Q: What does PBEsol give for MgMnAu3Sn in R3m (remark: not the ground state)?
A: The net magnetic moment is 0.7 μB/atom.

Q: What does r2SCAN give for ZrCo2Al in Fm-3m (in the ZrCo2Ga lattice)?
A: The net magnetic moment is 0.2 μB/atom.
When unstrained ZrCo2Al (L2_1, Fm-3m) is measured, the saturation moment per atom is 0.152 μB.

Task: estimate the r2SCAN result for Na2Si2O5 in I-4c2.
Answer: net magnetic moment 0.0 μB/atom

Task: estimate the r2SCAN result for HfFe3P2 in C2/m.
Answer: net magnetic moment 0.1 μB/atom

Task: estimate the LDA result for B2 CoFe in Pm-3m.
Answer: net magnetic moment 2.1 μB/atom
Measurements on CoFe (Pm-3m) find a saturation moment per atom of 2.42 μB (ordered alloy).

Task: estimate the PBEsol result for Co3AgCu4 in Pmm2.
Answer: net magnetic moment 0.6 μB/atom

Q: What does r2SCAN give for Pb2ZnNpO8 in Cmmm?
A: The net magnetic moment is 0.0 μB/atom.

Q: What does LDA give for Yb2CdS4 in Fd-3m?
A: The net magnetic moment is 0.1 μB/atom.

Task: estimate the r2SCAN result for ScIr3B in Pbam.
Answer: net magnetic moment 0.0 μB/atom

Q: What does r2SCAN give for LaCoPO in P4/nmm?
A: The net magnetic moment is 0.1 μB/atom.
Measurements on it find a saturation moment per atom of 0.0825 μB (tetragonal ZrCuSiAs type (1111), powder, 2 K, SQUID magnetometry).

Q: What does r2SCAN+U give for Sr2MnO3F in P4/nmm?
A: The net magnetic moment is 0.0 μB/atom.

Q: What does r2SCAN give for GeTaN3 in I-4m2 (remark: the magnetic order is undecided)?
A: The net magnetic moment is 0.0 μB/atom.